First-principles data

Compound	Space group	Case	Method	Remark	Result	experiment
lutetium gallium sulfide Lu5GaS9	P-1	Lu_i	r²SCAN with HSE06 band edges	further charges may be stable	(+3/+2) thermodynamic transition level above the valence band edge 2.19 eV; (+3/+2) thermodynamic transition level below the conduction band edge 0.57 eV	-
gadolinium niobate	P2/c	-	r²SCANh	-	theoretical band-gap energy 4.75 eV	GdNbO4 (C2/c): optical gap = 4.93 eV (from a fit that allows for excitons, at an unstated temperature, by diffuse reflectance, on a powder)
indium gallium nitride In6GaN7	R3	uniaxial [1-100] strain of +2.4%	GFN1-xTB (tight binding)	-	mean atomic volume 16.8 Å³/atom	-
Sr4Se3S	P4/mmm	-	hybrid DFT (HSE06)	-	theoretical band-gap energy 3.10 eV	-
Y-Hf-Rh-Ga compound Y2HfRh5Ga2	P4/mbm	-	DFT (r2SCAN)	-	Y-site Vzz -3.95 ×10²¹ V/m²; (Vxx − Vyy)/Vzz at the Y site 0.81; Hf-site Vzz -3.29 ×10²¹ V/m²; (Vxx − Vyy)/Vzz at the Hf site 0.00; abs(CQ) for Hf 268 MHz; highest zero-field quadrupole resonance frequency of the Hf nuclei 57.5 MHz	-
Hf2Zr2CN3	P4/mmm	-	SevenNet-0 (machine-learned potential)	-	mean atomic volume 12.2 Å³/atom	-
amorphous Bi17.2Ti10.9Nb7O65	-	-	r²SCAN+rVV10	a learned potential made the glass	harmonic specific heat at 100 K 0.158 J g⁻¹ K⁻¹; harmonic specific heat at 150 K 0.224 J g⁻¹ K⁻¹; harmonic specific heat at 200 K 0.274 J g⁻¹ K⁻¹; harmonic specific heat at 250 K 0.311 J g⁻¹ K⁻¹; harmonic specific heat at room temperature 0.337 J g⁻¹ K⁻¹; harmonic specific heat at 400 K 0.371 J g⁻¹ K⁻¹	-
ScIrF6	R-3	electrons	r²SCAN+SOC	-	thermopower at 600 K for a doping level of 1e+18 cm⁻³ -795 uV/K; thermopower at 600 K for a doping level of 1e+19 cm⁻³ -597 uV/K; thermopower at 600 K for a doping level of 1e+20 cm⁻³ -398 uV/K; thermopower at 600 K for a doping level of 1e+21 cm⁻³ -200 uV/K	-
In-Au-Sn compound InAu3Sn3	R-3	-	DFT (LDA)	doubtful: it includes the strain energy of another functional's geometry	formation energy from the elements 0.01 eV/atom	-
bcc tantalum	-	-	optB86b-vdW	-	polycrystalline shear modulus G 64.6 GPa; E_iso 175 GPa; ν (polycrystalline) 0.358; C11 277 GPa; C12 169 GPa; C13 169 GPa	shear modulus = 69.2 GPa (bcc), Young's modulus = 186 GPa (bulk), Poisson's ratio = 0.35 (bcc, soft annealed), C11 = 267 GPa (single crystal, 300 K), C12 = 157 GPa (bcc, single crystal, 300 K, adiabatic)
gold aluminum tin sulfide AuAlSnS4	I-4	-	HISS	-	lowest zone-center optical phonon frequency (negative if imaginary) 25.50 1/cm	-
RbNa3Ca4Br12	Im-3	-	r²SCAN+rVV10	-	(Vxx − Vyy)/Vzz at the Ca site 0.00; abs(CQ) for Ca 0.0083 MHz; highest zero-field quadrupole resonance frequency of the Ca nuclei 0.0018 MHz; Br-site Vzz 6.95 ×10²¹ V/m²; (Vxx − Vyy)/Vzz at the Br site 0.66; abs(CQ) for Br 51.9 MHz	-
zinc aluminum sulfide Zn5Al2S8	I-4m2	holes	HSE06+SOC	-	thermopower at room temperature for a doping level of 1e+18 cm⁻³ 641 uV/K; thermopower at room temperature for a doping level of 1e+19 cm⁻³ 445 uV/K; thermopower at room temperature for a doping level of 1e+20 cm⁻³ 261 uV/K; thermopower at room temperature for a doping level of 1e+21 cm⁻³ 113 uV/K	-
Na3Cr(BO3)(PO4)	P21/m	-	r²SCAN+U	-	E_hull 17 meV/atom; crystal density 3.08 g/cm3	-
Nb-Mn-Fe compound Nb4Mn3Fe	Pmmm	-	DFT (r2SCAN)	-	mean atomic volume 14.3 Å³/atom	-
Ag2CdGeTe2Se2	C2	V_Ag, under the most favorable growth conditions for the defect	r²SCAN+rVV10 with HSE06 band edges	-	formation energy (EF = Eg/2) 0.18 eV	-
LaYPd6	P4/mmm	-	LAK	-	density of states within about 0.4 eV of the Fermi energy 0.281 states/eV per atom	-
Rh-Co-Ni-Al compound RhCo2Ni3Al6	Amm2	-	hybrid DFT (HSE06)	-	density of states within about 0.4 eV of the Fermi energy 0.301 states/eV per atom	-
Co2CrSi	Fm-3m	double counting: fixed, bands: pbesol, kelvin: 600	PBEsol+DMFT at 600 K with a fixed double counting, paramagnetic	-	energy gap from paramagnetic DMFT 0.0 eV; local magnetic moment at long times in dynamical mean-field theory 2.69 μ_B; DMFT instantaneous local magnetic moment 3.11 μ_B	-
Mg-Cu-Au compound MgCu3Au4	Pmma	-	DFT (r2SCAN)	-	mean Mg Bader volume 5.2 Å^3; mean Cu Bader volume 11.7 Å^3; mean Au Bader volume 20.2 Å^3	-
nickel germanide NiGe4	I4/mmm	-	DFT (r2SCAN)	-	abs(CQ) for Ge 26.0 MHz; highest zero-field quadrupole resonance frequency of the Ge nuclei 4.32 MHz	-
C6H18Cl2N18NiO4	P3	-	r²SCAN+rVV10 shifted to the HSE06 gap	-	refractive index at 589 nm (E ⊥ c) 1.67; refractive index at 589 nm for light polarized along c 1.73	-
Zr-Pd-Ga-Bi compound Zr2Pd2GaBi	I-42d	-	DFT (r2SCAN)	-	vibrational free energy F_vib at T = 50 K 27 meV/atom; vibrational free energy F_vib at T = 100 K 23 meV/atom; vibrational free energy F_vib at T = 200 K 2 meV/atom; vibrational free energy F_vib at T = 298 K -30 meV/atom; vibrational free energy F_vib at T = 600 K -171 meV/atom; vibrational free energy F_vib at T = 1000 K -418 meV/atom	-
rock-salt titanium nitride(100) surface	-	top layer TiN, then TiN	DFT (r2SCAN)	-	directionally averaged tensile surface stress 4.4 N/m	-